{"formula": "ZrRb₂As₂", "sg": "Ibam, orthorhombic", "xc": "r2SCAN+rVV10", "volume [Å³/atom]": 36.3}
{"formula": "HfSnPt2S8", "sg": "P2/m", "case": "+2% biaxial strain in the (001) plane", "xc": "r2SCAN+rVV10", "volume [Å³/atom]": 21.2}
{"formula": "α-quartz SiO₂", "xc": "SCAN+rVV10", "volume [Å³/atom]": 12.3, "observed": "volume 12.58 Å³/atom (diffraction)"}
{"formula": "cubic perovskite MnLaO₃", "xc": "r2SCAN+U", "volume [Å³/atom]": 11.9, "observed": "MnLaO3 (Pnma): volume 12.24 Å³/atom (298 K, diffraction)"}